Ni31Si12 [P321] | PBE0 | Ni spin moment 0.00 μB
heazlewoodite (trinickel disulphide) | r2SCAN-L | Ni spin moment 0.00 μB
L21 GaNi$_{2}$Ti | r²SCAN | Ni spin moment 0.00 μB | Ti spin moment 0.00 μB
rhombohedral Ni$_{3}$TeO$_{6}$ (trinickel tellurate) [No. 146] | GGA-PBE | Ni spin moment 1.49 μB; vs measured: ordered moment = 1.93 μB (for Ni, taken as equal on the three Ni sites, at 1.5 K, by neutron diffraction, on a powder)
cubic InNi$_{2}$Ti [No. 225] | vdW-DF3-opt2 | Ni spin moment 0.00 μB | Ti spin moment 0.00 μB